First-principles data

formula	space group	functional	result	measured
BaInReO6	P-6c2	r²SCANh	computed band gap 2.6 eV	-
monoclinic C$_{4}$O$_{2}$SCl$_{4}$	C2/c	r²SCAN+rVV10	volume 19 Å³ per atom	volume 19.09 Å³/atom (150 K, diffraction)